{"compound": "NaTlB2Cl8", "space_group": "R-3", "method": "r2SCAN+rVV10", "energy above the hull (EAH) [meV/atom]": 0.0, "cohesive energy Ec [eV per atom]": 3.58, "mass density [g/cc]": 3.21, "E_form (SOC) [eV per atom]": -1.348}
{"compound": "monoclinic PbTcO4", "space_group": "P2_1/c", "method": "r2SCAN", "magnetic moment [μB/atom]": 0.17}
{"compound": "4H-silicon carbide", "system": "substitutional O on the C site", "method": "r2SCAN", "(2+/1+) CTL above the VBM [eV]": 1.69, "(1+/0) CTL above the VBM [eV]": 1.97}
{"compound": "orthorhombic LaTe3 (lanthanum tritelluride)", "space_group": "Cmcm", "system": "(010) slab", "method": "rev-vdW-DF2", "work function φ [eV]": 5.25, "experiment": "LaTe3 (Cmcm): work function = 4.7 eV (film, 20 nm, (010) face, Kelvin probe force microscopy immediately after exfoliation)"}
{"compound": "TiIrRhPt", "space_group": "Pmmm", "system": "-3% uniaxial strain along [100]", "method": "HSE06", "near-Fermi-level density of states (DOS, window half-width ≈ 0.2 eV) [states/eV per atom]": 0.301, "Fermi velocity averaged over the Fermi surface [10⁵ m/s]": 7.237, "energy difference ΔE with respect to the unstrained lattice [meV/atom]": 14.97, "uniaxial stress (+ tensile, − compressive) [GPa]": -10.89}
{"compound": "Ba2SrAu3In9", "space_group": "Fmm2", "method": "MS-PBEl", "theoretical VBM–CBM gap [eV]": 0.00}
{"compound": "monoclinic C12H9Cl5FeN3P3", "space_group": "P2_1/m", "method": "r2SCAN+rVV10", "magnetic moment [μB/atom]": 0.00}
{"compound": "bcc TeF6", "space_group": "Im-3m", "method": "HSE06+BSE", "lowest direct exciton binding energy [eV]": 4.496, "excitation energy of the lowest-lying bright excitonic state [eV]": 4.212, "n(589 nm) with excitonic effects": 1.423}
{"compound": "CsPb3Cl7", "space_group": "C2/m", "method": "r2SCAN+rVV10", "m*_DOS (electrons) [m_e]": 1.3, "CB effective density of states at room temperature [cm^-3]": 3.6e+19, "splitting between the lowest and second-lowest conduction bands [eV]": 0.57, "hole effective mass mh* [m_e]": 1.8, "mh* (DOS) [m_e]": 5.1, "valence band effective density of states Nv at room temperature [cm^-3]": 2.9e+20}
{"compound": "Sc2O2S", "space_group": "P63/mmc", "system": "at 600 K", "method": "r2SCAN", "κph [W/m·K]": 7.0, "lattice thermal conductivity κ_pure of isotopically pure material [W/m·K]": 7.1, "lattice thermal conductivity at a grain size of 100 nm [W/m·K]": 5.9, "lattice thermal diffusivity (D_lat) [mm²/s]": 2.4, "isochoric heat capacity per unit volume [MJ/(m³ K)]": 2.88, "heat-capacity-weighted mean anharmonic linewidth relative to frequency (%)": 2.5}
{"compound": "Mg(OH)2/HfSe2 heterobilayer", "method": "r2SCAN+rVV10", "remark": "unreliable, as it has next to no gap", "interlayer binding energy per unit area [meV/Å²]": 13.1, "vdW gap width [Å]": 2.51}
{"compound": "YPt2GaGe", "space_group": "P4/nmm", "method": "r2SCAN", "intensity reflection coefficient at 450 nm [%]": 37, "intensity reflection coefficient at 550 nm [%]": 44, "intensity reflection coefficient at 633 nm [%]": 54, "intensity reflection coefficient at 650 nm [%]": 57}
{"compound": "Ni3Ag6Sn2Bi", "space_group": "P3m1", "method": "r2SCAN", "E_form [eV per atom]": 0.13}
{"compound": "tetragonal ordered Mg0.2Zn0.8S", "space_group": "I-4", "method": "PBEsol", "C13 [GPa]": 62.01, "C33 [GPa]": 98.26, "C44 [GPa]": 41.89, "Poisson's ratio (Voigt–Reuss–Hill average)": 0.322, "polycrystalline longitudinal elastic wave velocity vl [km s⁻¹]": 5.520, "S-wave velocity of the polycrystalline material [km s⁻¹]": 2.826}
{"compound": "orthorhombic ZrGeTe4", "space_group": "Cmc2_1", "system": "substitutional Sb on the Te site, at (0, 0.48, 0.47) on Wyckoff site 4a, growth optimized to form this defect", "method": "r2SCAN+rVV10 with HSE06 band edges", "formation energy with the Fermi level at midgap [eV]": 0.61}
{"compound": "Ba3W2O9", "space_group": "R-3c", "system": "holes", "method": "HSE06 + spin-orbit coupling", "S at carrier concentration 1e+18 cm⁻³ and T = 300 K [μV/K]": 676, "S at carrier concentration 1e+19 cm⁻³ and T = 300 K [μV/K]": 478, "S at carrier concentration 1e+20 cm⁻³ and T = 300 K [μV/K]": 281, "S at carrier concentration 1e+21 cm⁻³ and T = 300 K [μV/K]": 92}
{"compound": "monoclinic Ni7B", "space_group": "C2/m", "method": "r2SCAN", "E_form [eV per atom]": -0.09}
{"compound": "monoclinic BaSrLuBiO6", "space_group": "Pc", "method": "Boltzmann equation in r2SCAN", "proportion of κL due to wave-like phonon tunnelling at room temperature (Boltzmann equation, r2SCAN) [%]": 18.14, "max-to-min anisotropy ratio of the phonon thermal conductivity at room temperature from r²SCAN BTE calculations": 1.06, "smallest eigenvalue of the κL tensor at room temperature (r2SCAN-BTE) [W/m·K]": 2.42, "mean relative phonon linewidth at room temperature (BTE, r2SCAN) [%]": 3.55, "mean phonon thermal conductivity at room temperature calculated with the r2SCAN functional [W/m·K]": 2.5}
{"compound": "tetragonal Ti2Cu3", "space_group": "I4/mmm", "method": "HSE06", "near-Fermi-level density of states (DOS, window half-width ≈ 0.2 eV) [states/eV per atom]": 0.390, "spin polarization near the Fermi level [%]": -14.50}
{"compound": "tetragonal MgW2Ir3", "space_group": "P4/mmm", "method": "r2SCAN", "incompressibility [GPa]": 248}
{"compound": "monoclinic Tl2Ca2RuO6", "space_group": "C2/m", "method": "r2SCAN", "E_form [eV per atom]": -1.74}
{"compound": "clinopyroxene ZnSiO3", "space_group": "C2/c", "system": "interstitial H, in the growth that favours it most", "method": "r2SCAN with HSE06 band edges", "E_f(q = +1, EF = E_VBM) [eV]": -2.07, "E_f(q = -1, EF = E_VBM) [eV]": 6.64}
{"compound": "cubic ScZrW4", "space_group": "F-43m", "method": "HSE06", "min. optical phonon freq. at Γ (imag. as negative) [cm^-1]": 140.6}
{"compound": "triclinic Ti4O7 (tetratitanium heptoxide)", "space_group": "P1", "method": "HSE06", "high-frequency dielectric constant ε∞": 7.24, "refractive index": 2.69, "linear birefringence": 0.468, "R (below Eg)": 0.210, "αel [Å³ per formula unit]": 19.1}
{"compound": "orthorhombic Ti4Ru3Al", "space_group": "Pmmm", "method": "r2SCAN", "electric field gradient Vzz at Al [×10²¹ V/m²]": -0.36, "asymmetry parameter η of the Al EFG tensor": 0.97, "modulus of the aluminum nuclear quadrupole coupling e²Qq/h [MHz]": 1.28, "maximum aluminum nuclear quadrupole resonance (NQR) frequency [MHz]": 0.339}
{"compound": "tetragonal La2RuIrB2N2", "space_group": "P-4m2", "method": "r2SCAN", "E_form [eV per atom]": -1.13}
{"compound": "Zr4RhC2", "space_group": "Cmcm", "method": "r2SCAN", "resistivity × MFP, worst axis [×10⁻¹⁶ Ω m²]": 45.2}
{"compound": "RbAuCl4", "space_group": "C2/c", "method": "r2SCAN, corrected for spin-orbit coupling", "E_form [eV per atom]": -1.15, "experiment": "formation enthalpy = -614 kJ/mol (isoperibol solution calorimetry)"}
{"compound": "Tl2BiAuBr6", "space_group": "P1", "method": "r2SCAN+rVV10 shifted to the HSE06 gap", "RI (long-wavelength limit)": 2.25, "high-frequency dielectric constant ε∞": 5.05, "index of refraction at 589 nm": 2.37, "long-wavelength birefringence": 0.120, "birefringence (λ = 589 nm)": 0.131, "V-number": 13}
{"compound": "Mg2BrCl3", "space_group": "R-3m", "system": "Al on Mg's site, site 9e at 0.5 0 0, in the growth that favours it most", "method": "r2SCAN+rVV10 with HSE06 band edges", "formation energy with the Fermi level at midgap [eV]": 0.22}
{"compound": "tetragonal YVMnGe2", "space_group": "I-4m2", "method": "r2SCAN", "bare Drude plasma energy [eV]": 2.40, "smallest principal value of unscreened ħω_p [eV]": 2.28, "lowest plasmon energy ħω_pl [eV]": 16.32, "solar absorptance αs (opaque) [%]": 52, "light transmittance τv of a 10 nm layer [%]": 23, "spectral width of the hyperbolic regime [eV]": 0.00}
{"compound": "tetragonal V2Se", "space_group": "P4/nmm", "system": "constrained to the V2Te lattice", "method": "rVV10", "near-Fermi-level density of states (DOS, window half-width ≈ 0.2 eV) [states/eV per atom]": 0.921}